DFT results

When AlBiO$_4$ in No. 152 is calculated with AM05, the calculated bandgap is 1.3 eV. We ran r²SCAN+rVV10 on KCd$_4$As$_3$ in No. 166 and found that its absorption cross section per unit volume of a small sphere in water from 400 to 700 nm is 7.7 μm²/μm³ and its absorption cross section per unit volume of a small sphere in water from 700 to 1350 nm is 2.2 μm²/μm³. We ran DFT-PBEsol on cubic boron arsenide and found that its polycrystalline shear modulus G is 129 GPa, its effective isotropic Young modulus Y is 296 GPa, its ν$_{iso}$ is 0.149, its single-crystal elastic constant C11 is 278 GPa, its single-crystal elastic constant C12 is 71.9 GPa and its single-crystal elastic constant C13 is 71.9 GPa. As measured, BAs (F-43m) has a shear modulus of 128 GPa (zinc blende, single crystal, from measured elastic constants), a Young's modulus of 388 GPa (cubic, single crystal), a Poisson's ratio of 0.22 (cubic), a C11 of 291 GPa (single crystal, 295 K, picosecond interferometry) and a C12 of 76 GPa (single crystal, 295 K, picosecond interferometry). We ran DFT (r2SCAN) on Sr$_2$TaO$_3$N in No. 71 and found that its conduction-band effective mass along b is 0.16 m0 and its electron effective mass m$_e$* along the a direction is 0.27 m0. When Cs$_2$VOF$_5$ in No. 107 is calculated with r²SCAN+D3(BJ)-ATM, the calculated bandgap is 3.3 eV. We ran HSE06 + SOC on holes in RbCd(CO3)F in P-6c2 (remark: The holes are so heavy that they may hop rather than move in bands, which the calculation assumes) and found that its max. power factor/τ (T = 300 K) is 23 ×10¹⁰ W/(m K² s), its max. power factor/τ (T = 600 K) is 24 ×10¹⁰ W/(m K² s) and its max. power factor/τ (T = 900 K) is 23 ×10¹⁰ W/(m K² s). When AgZn$_2$Te$_3$ in No. 9 is calculated with hybrid DFT (HSE06), the calculated bandgap is 0.0 eV. When Ag$_7$Zn$_2$Al$_3$ in No. 10 is calculated with DFT (r2SCAN), the V$_{zz}$ at the Zn nucleus is -3.13 ×10²¹ V/m², the asymmetry parameter η of the Zn EFG tensor is 0.73, the magnitude of the Zn quadrupole coupling constant is 9.23 MHz and the position of the highest-frequency peak in the zinc NQR spectrum is 2.55 MHz. We ran hybrid DFT (HSE06) on Cd$_2$HgCu$_2$S$_5$ in No. 160 and found that its DOS within ~0.2 eV of E$_F$ is 0.409 states/eV per atom. We ran DFT (r2SCAN) on ScZr$_2$Ni in No. 63 and found that its partial DOS of Sc 3d states at E$_F$ per eV and Sc atom is 0.79, its partial DOS of Zr 4d states at E$_F$ per eV and Zr atom is 0.96 and its partial DOS of Ni 3d states at E$_F$ per eV and Ni atom is 0.38. We ran DFT (r2SCAN) on Y$_4$TeS$_3$ in No. 194 and found that its (1/ρ)(dρ/dT) at 300 K is 0.36 % per K, its ρ(77 K) is 10 uOhm cm, its ρ$_{wire}$ (8 nm, 300 K, best of three axes) is 72 uOhm cm, its current-weighted MFP at 300 K is 5.7 nm, its Drude momentum relaxation time at 300 K is 12 fs and its electronic thermal conductivity from the Wiedemann–Franz law at 300 K is 12 W m-1 K-1. When the Vac$_{Pd}^{0}$ defect (next to 2 In, 8 Pd and 2 W) in WPd$_6$In in No. 123 (32-atom host supercell) is calculated with DFT (r2SCAN), the DOS within ~0.4 eV of E$_F$ is 0.627 states/eV per atom. When a (001)-oriented surface of scheelite-type calcium molybdate in No. 88 is calculated with HSE06, as a correction to r²SCAN+rVV10, the surface HSE06 ionization potential is 8.52 eV and the depth of the HSE06 conduction band minimum below the vacuum level is 3.67 eV. We ran DFT (r2SCAN) on Cs$_2$Cd$_2$SnTe$_4$ in No. 12 (-1% uniaxial deformation along [100]) and found that its calculated minimum direct band gap is 1.557 eV. When Sr2RhAuAl4 in Amm2 is calculated with DFT (r2SCAN), the absorption cross section per unit volume of a small sphere in water from 400 to 700 nm is 25 μm²/μm³ and the absorption cross section per unit volume of a small sphere in water from 700 to 1350 nm is 6.8 μm²/μm³. We ran r²SCAN+D3(BJ) on Sb$_2$Ga$_2$SSe$_5$ in No. 8 and found that its mean atomic volume is 24 A^3/atom. We ran rVV10 on Zn$_3$In$_2$S$_6$ in No. 156 and found that its formation energy from the elements is -0.7 eV/atom. When UV$_2$O$_6$ in No. 136 is calculated with r²SCAN+U shifted to the HSE06 gap, the refractive index perpendicular to the c axis at 589 nm is 3.04 and the index of refraction along c at a wavelength of 589 nm is 2.59. We ran PET-MAD-S 1.6 (machine-learned potential) on Na$_2$InI$_3$ in No. 71 and found that its G$_H$ is 7.49 GPa, its Hill-averaged Young's modulus is 19.58 GPa, its isotropic Poisson ratio (VRH) is 0.306, its longitudinal sound velocity v$_l$ (polycrystalline) is 2.541 km s⁻¹, its v$_t$ (polycrystal) is 1.343 km s⁻¹ and its Debye temperature Θ$_D$ from the average sound velocity is 135.3 K. We ran SG4 on InHBr$_2$ in No. 140 (remark: doubtful: it relaxed to a cell whose proportions differ from the given one's by over 8%) and found that its mean atomic volume is 26 A^3/atom. We ran DFT (r2SCAN) on ZrFe$_4$Zn in No. 216 and found that its formation energy from the elements is -0.1 eV/atom. We ran r²SCAN+U on Ba5SrFe4Ga2Si3O21 in P2 and found that its net magnetic moment μ is 0.0 μB per atom. When the Vac$_{Mg}$ defect in Cs$_4$Mg$_3$H$_{10}$ in No. 64 (8f site at (0, 0.12, 0.84), in equilibrium with the host's decomposition products) is calculated with r²SCAN with HSE06 band edges, the energy of defect formation with the Fermi level at the gap centre is 2.14 eV. We ran hybrid DFT (HSE06) on PbFe(SeO$_4$)$_2$ in No. 12 and found that its maximum absolute local magnetic moment on Fe (atomic-sphere integration) is 3.45 μB.